compound  symmetry  case  functional  volume [Å3/atom]  observed
face-centered cubic silver  -  -  PBE  17.8  volume = 16.87 Å³/atom (diffraction)
γ-Cu3Sn  -  -  PBEsol  13.9  Cu3Sn (Cmcm): volume = 14.28 Å³/atom (293 K, diffraction)
Rb6Po2S  P-3m1  -  r2SCAN+rVV10  48.3  -
YAgTe2  P-3m1  -  r2SCAN+rVV10  28.5  -
EuCoC4  Pbam  -  PBE+U  10.9  -
AlB2-type zirconium diboride  P6/mmm  -  MACE-MPA-0 (machine-learned potential)  10.4  volume = 10.18 Å³/atom (diffraction)
As1 B3 N2  I-4m2  uniaxial strain ε = -2% along [100]  GFN1-xTB (tight binding)  8.1  -
Bi2 Se3 Y4  P-3m1  -  PBE  31.8  -